MnGaO3 in C2/m by r²SCAN+U+rVV10 => formation energy -2.06 eV per atom
Rb2WNF5 in I4mm by r2SCAN => formation energy -2.58 eV per atom
NbWSeSTe₂ in P3m1, trigonal, superlattice period 1 + 1 by PBE (remark: doubtful: it includes the strain energy of another functional's geometry) => formation energy -0.50 eV per atom
MnCrO4 in I-4 by r²SCAN+U => formation energy -1.79 eV per atom
MoCu2Al in F-43m by r2SCAN (remark: doubtful: it includes the strain energy of another functional's geometry) => formation energy 0.16 eV per atom
bismuth selenoiodide (BiSeI) in Pnma, orthorhombic by vdW-DF3-opt2 => formation energy -0.42 eV per atom; vs measured: formation enthalpy -102.7 kJ/mol, or -0.3548 eV/atom (powder, 298 K, EMF of concentration cells)
BiAuTe in C2/c, monoclinic by r²SCAN+rVV10 => formation energy -0.12 eV per atom
Pd₈Pt₁₁Zn₅ in P4/mmm, tetragonal by r2SCAN => formation energy -0.31 eV per atom
Cs₂Nb₃Cl₉ in C2/m, monoclinic by r²SCAN+rVV10 => formation energy -1.85 eV per atom
KNaRhH₅ in Ama2, orthorhombic by r2SCAN => formation energy -0.36 eV per atom
Gd2Rh6B in Fm-3m by r2SCAN => formation energy -0.71 eV per atom
MnBrCl in P2₁2₁2₁, orthorhombic by r²SCAN+U+rVV10 => formation energy -1.42 eV per atom
DyIrSi2 in Cmcm by r2SCAN => formation energy -1.01 eV per atom
Ca₂ZnN₂ in I4/mmm, tetragonal by r2SCAN => formation energy -0.87 eV per atom; vs measured: formation enthalpy -0.7854 eV/atom (powder, high-temperature oxide melt drop solution calorimetry)
RuIr in P6̄m2, hexagonal by r2SCAN => formation energy -0.03 eV per atom
Ba₂Sb in I4/mmm, tetragonal by r²SCAN+rVV10 => formation energy -1.10 eV per atom